1. orthorhombic Zn$_5$NbZr$_6$ (No. 71): r²SCAN (remark: metallic, and in good metals electrons carry most of the heat) Pugh's ratio B/G 3.14, longitudinal sound velocity 4.73 km s⁻¹, v$_t$ 2.24 km s⁻¹, average sound velocity 2.52 km s⁻¹, Debye temp. 282 K, glass limit of κ$_{lat}$ 0.73 W/(m·K)
2. amorphous tin zinc indium oxide (Sn$_{0.4}$Zn$_{0.36}$In$_{0.24}$O$_{1.52}$): r2SCAN+rVV10 (remark: a learned potential made the glass) harmonic specific heat at 100 K 0.178 J g⁻¹ K⁻¹, harmonic specific heat at 150 K 0.259 J g⁻¹ K⁻¹, harmonic specific heat at 200 K 0.321 J g⁻¹ K⁻¹, harmonic specific heat at 250 K 0.366 J g⁻¹ K⁻¹, harmonic specific heat at 300 K 0.399 J g⁻¹ K⁻¹, harmonic specific heat at 400 K 0.440 J g⁻¹ K⁻¹
3. cubic MnAg$_4$Cl$_6$F (No. 216): r2SCAN+U+rVV10 density of electronic states at ε$_F$ 0.38 per eV per atom
4. orthorhombic AlAu$_6$Ti$_5$ (No. 71): r²SCAN computed energy band gap 0.00 eV
5. pyrochlore V$_2$Lu$_2$O$_7$, 9 GPa: r²SCAN length of lattice vector a 9.775 angstrom, ρ 8.018 g/cm3, mean nearest-neighbour (NN) spacing 1.965 angstrom, shortest bond length from Lu to its first coordination sphere 2.116 angstrom, distance from lutetium to the furthest atom in its first coordination sphere 2.116 angstrom, relative volume change -3.701 %; vs measured: V2Lu2O7 (Fd-3m) at ambient pressure: a = 9.937 Å (powder XRD)
6. Sr3AlN3 (P21/c): r²SCAN valence-band separation E$_{v1}$ − E$_{v2}$ 0.00 eV
7. tetragonal AuPd$_{12}$Mn$_3$ (No. 123): r²SCAN orbital-resolved DOS at E$_F$ for Mn 3d (eV⁻¹ per Mn atom) 0.19, orbital-resolved DOS at E$_F$ for Pd 4d (eV⁻¹ per Pd atom) 0.92, orbital-resolved DOS at E$_F$ for Au 5d (eV⁻¹ per Au atom) 0.18
8. Na2CdSnTe4 (I-4): LDA computed E$_g$^dir 0.979 eV
9. monoclinic OsLuSr$_2$O$_6$ (No. 14): r2SCAN shifted to the HSE06 gap refractive index along the b axis at 589 nm 2.28, refractive index for 589 nm light polarised at an angle of 6° to the a-axis 2.28, n (λ = 589 nm, E nearly ⊥ ab) 2.36
10. Sb$_2$SSe$_2$, 2D sheet: HSE06+D3 computed E$_g$^dir 1.207 eV
11. tetragonal In$_2$La$_2$Ca$_2$N (No. 141): r²SCAN ε″ (interband, 0.5 eV) 30, ε″ (interband, 0.75 eV) 16, ε″ (interband, 1 eV) 18, ε″ (interband, 1.25 eV) 19, ε″ (interband, 1.5 eV) 26, ε″ (interband, 2 eV) 20
12. amorphous Si–Se (12 at.% Si and 88 at.% Se): r2SCAN with HSE06's shift (remark: a learned potential made the glass) index of refraction (n) for 1550 nm light 2.457
13. cubic ZnMg$_3$Te$_4$ (No. 215): r2SCAN+rVV10 second-order elastic constant C$_{11}$ 53.8 GPa, second-order elastic constant C$_{12}$ 35.3 GPa, second-order elastic constant C$_{44}$ 20.9 GPa
14. amorphous Ge–As–Se (5 at.% Ge, 27 at.% As and 68 at.% Se): r2SCAN+rVV10 (remark: a learned potential made the glass) mass density 4.31 g/cm3
15. monoclinic Au$_2$B$_2$SeS$_3$ (No. 5), n-type carriers: r2SCAN with spin–orbit coupling Seebeck coefficient at 600 K and a carrier concentration of 1e+18 cm⁻³ -448 μV/K, Seebeck coefficient at 600 K and a carrier concentration of 1e+19 cm⁻³ -258 μV/K, Seebeck coefficient at 600 K and a carrier concentration of 1e+20 cm⁻³ -137 μV/K, Seebeck coefficient at 600 K and a carrier concentration of 1e+21 cm⁻³ -100 μV/K
16. amorphous Ge–Te–Se (5 at.% Ge, 37 at.% Te and 58 at.% Se): r2SCAN+rVV10 (remark: a learned potential made the glass) mass density 4.897 g/cm3, Young's modulus 16.304 GPa, average coordination number 2.193, mean bond distance 2.546 angstrom, energy of formation from the elements 0.061 eV/atom